Computed values

Q: What does vdW-DF-cx give for FeGaGe [F-43m]?
A: The minimum optical phonon frequency ω<sub>min</sub> at the Γ point (imaginary modes negative) is 203.4 cm⁻¹.

Q: What does r2SCAN+U shifted to the HSE06 gap give for Li<sub>2</sub>FePuO<sub>6</sub> [R3, #146]?
A: The n(0) is 2.53, the ε<sub>inf</sub> is 6.40, the refractive index at a wavelength of 589 nm is 2.83, the birefringence in the long-wavelength limit is 0.043, the birefringence (λ = 589 nm) is 0.075 and the threshold energy for direct absorption of 1 per micrometer is 2.48 eV.

Task: estimate the DFT (LDA) result for GeSb<sub>2</sub>Se<sub>4</sub> [R-3m, #166].
Answer: minimum optical phonon frequency ω<sub>min</sub> at the Γ point (imaginary modes negative) 44.22 cm⁻¹

Q: What does DFT (PBEsol) give for TiNbMoAl [P4mm, #99]?
A: The elastic constant C<sub>13</sub> is 118.6 GPa, the elastic constant C<sub>33</sub> is 221.4 GPa, the elastic constant C<sub>44</sub> is 78.74 GPa, the ν<sub>H</sub> is 0.300, the polycrystalline longitudinal sound velocity is 6.222 km/s and the shear sound speed (polycrystalline) is 3.327 km/s.

Task: estimate the HISS+SOC result for CdPbSSe [P-6m2, #187].
Answer: volume 24.5 Å^3/atom

Q: What does DFT (r2SCAN) give for calcite-type MgCO<sub>3</sub> (uniaxial strain ∥ [1-100]: -1.5%)?
A: The minimum optical phonon frequency ω<sub>min</sub> at the Γ point (imaginary modes negative) is 221.6 cm⁻¹, the mean phonon thermal conductivity κ<sub>ph</sub> at a temperature of 300 K is 19.11 W/mK, the lattice thermal conductivity perpendicular to the c axis at 300 K is 19.23 W/mK, the κ<sub>ph</sub> ∥ c at 300 K is 18.88 W/mK and the average κ<sub>L</sub> at 300 K (isotopically pure) is 19.60 W/mK.
Experimentally, MgCO3 (R-3c) has a thermal conductivity of 7.95 W/(m K) (polycrystal, 99% dense, 308 K, measured on a machined disk). Experimentally, unstrained MgCO3 (magnesite, R-3c) has a thermal conductivity of 5.83 W/(m K) and a thermal conductivity of 5.83 W/(m K) (polycrystal, 298 K, average over crystal orientations).

Task: estimate the r2SCAN+U result for YFeSbO<sub>6</sub> [P312, #149].
Answer: onset of opposite-spin states below the top of the valence band 0.59 eV and energy separation between the spin-up and spin-down conduction band minima 1.30 eV

Q: What does r2SCAN+rVV10 with HSE06 band edges give for MgGa<sub>2</sub>SnAs<sub>4</sub> [I-42m, #121]?
A: The p-type doping limit above the VBM is 0.54 eV and the n-type pinning energy below the conduction band minimum is 0.16 eV.

Task: estimate the hybrid DFT (HSE06) result for NiPdZn<sub>2</sub>As<sub>2</sub> [P-4m2, #115].
Answer: minimum optical phonon frequency ω<sub>min</sub> at the Γ point (imaginary modes negative) 70.56 cm⁻¹

Q: What does r2SCAN+D3(BJ)-ATM give for Rh4ZnGe2 [P4/mmm]?
A: The D(E) averaged from about 0.4 eV below to about 0.4 eV above E<sub>F</sub> is 0.335 states/eV per atom.

Q: What does DFT (r2SCAN) give for KAuO<sub>2</sub> [Cmcm, #63] ((001) plane strained biaxially by -0.75%)?
A: The a is 4.200 angstrom, the b lattice parameter is 11.90 angstrom, the c is 6.022 angstrom, the calculated density is 5.915 g/cc, the mean nearest-neighbor separation is 2.166 angstrom and the min. O–1NN distance is 2.005 angstrom.
As measured, unstrained KAuO2 (Pmmm) has a density of 7.06 g/cm³ (X-ray powder diffraction).

Task: estimate the DFT (r2SCAN) result for Y5PdAl4 [P4/mmm].
Answer: absorption cross section per unit volume of a small sphere in water from 400 to 700 nm 14 μm²/μm³ and absorption cross section per unit volume of a small sphere in water from 700 to 1350 nm 3.9 μm²/μm³

Task: estimate the GW (G0W0@HSE06) result for LiCaAs [P6<sub>3</sub>/mmc, #194] (in the LiSrAs lattice).
Answer: theoretical E<sub>gap</sub> 2.10 eV

Task: estimate the hybrid DFT (HSE06) result for CoMn7 [Fm-3m] (remark: doubtful).
Answer: Hill shear modulus 36.73 GPa, VRH-averaged elastic modulus E 87.50 GPa, elastic constant C<sub>11</sub> 65.72 GPa, elastic constant C<sub>12</sub> 37.95 GPa, elastic constant C<sub>44</sub> 68.78 GPa and ν<sub>H</sub> 0.191

Task: estimate the DFT (r2SCAN) result for the (40-3) surface of V8MoTc2 [C2/m].
Answer: WF 4.75 eV

Q: What does r2SCAN+rVV10 give for BaCuScTeS2 [Cmcm]?
A: The mean Bader atomic volume of barium is 27.1 Å^3, the mean Bader atomic volume of copper is 13.5 Å^3, the mean Bader atomic volume of scandium is 10.9 Å^3, the mean Bader atomic volume of tellurium is 36.8 Å^3 and the mean Bader atomic volume of sulfur is 30.5 Å^3.

Q: What does r2SCAN with HSE06 band edges give for Cd on Zn's site in CdZn4Se5 [R3m] (site 3a at 0 0 0.4, in the growth that favours it most)?
A: The charge-state 0 formation energy (E<sub>F</sub> at the VB maximum) is 0.05 eV.

Task: estimate the DFT (r2SCAN) result for TiAg<sub>3</sub> [P4/nmm, #129].
Answer: unscreened intraband plasma energy 5.31 eV, lowest bare plasma energy over all polarisations 4.63 eV, first (lowest) plasmon energy 8.78 eV, −Re(ε)/Im(ε) at a wavelength of 633 nm 0.82, absorptance averaged over the solar spectrum in the opaque limit 28 % and light transmittance τ<sub>v</sub> of a 10 nm layer 24 %

Q: What does DFT (r2SCAN) give for Li<sub>3</sub>Co<sub>2</sub>As<sub>2</sub>Cl [I4/mmm, #139] (treated as non-magnetic)?
A: The incompressibility is 53 GPa.

Task: estimate the DFT (r2SCAN) result for CrPd<sub>6</sub>Zn<sub>5</sub> [Cmmm, #65].
Answer: mean Bader atomic volume of chromium 10.9 Å^3, mean Bader atomic volume of palladium 16.9 Å^3 and mean Bader atomic volume of zinc 11.4 Å^3

Q: What does PET-OMat-S+D3(BJ) (machine-learned potential) give for ZnP<sub>2</sub> [Pna2<sub>1</sub>, #33]?
A: The minimum optical phonon frequency ω<sub>min</sub> at the Γ point (imaginary modes negative) is 77.61 cm⁻¹, the mean phonon thermal conductivity κ<sub>ph</sub> at a temperature of 300 K is 18.57 W/mK and the average κ<sub>L</sub> at 300 K (isotopically pure) is 19.25 W/mK.
In the lab, ZnP2 (P41212) shows a thermal conductivity of 14 W/(m K) (single crystal, 300 K).

Q: What does MACE-MPA-0 (machine-learned potential) give for a neutral Cu vacancy (next to 8 Cu and 4 Pd) in RhPdCu6 [P4/mmm] (32-atom cell, from the pure elements)?
A: The defect formation enthalpy ΔH<sub>f</sub> is 1.10 eV.

Task: estimate the DFT (r2SCAN) result for LuNiSi<sub>2</sub> [Cmcm, #63].
Answer: ħω_p,a 5.3 eV, b-axis plasma energy 4.0 eV and plasma frequency ω<sub>p</sub> along c 5.4 eV

Task: estimate the DFT (r2SCAN) result for ScWMn [Imma, #74].
Answer: electric field gradient V<sub>zz</sub> at Sc 1.16 ×10²¹ V/m², η<sub>Q</sub>(Sc) 0.78, absolute value of eQV_zz/h at the scandium nucleus 6.17 MHz, highest-frequency Sc NQR line 1.24 MHz, electric field gradient V<sub>zz</sub> at W 15.2 ×10²¹ V/m² and η<sub>Q</sub>(W) 0.84